Calculated properties

[LDA] Pt [Fm-3m]: volume = 14.8 Å³/atom [observed: volume 15.09 Å³/atom (diffraction)]
[PET-OMAD-S (machine-learned potential)] HfVB2 [Amm2]: volume = 10.8 Å³/atom
[rMS-RPBEl] Hf2WAl2Ga [C2/m]: volume = 17.3 Å³/atom
[LDA] Ga2Al2BSb5 [R3m]: volume = 26.1 Å³/atom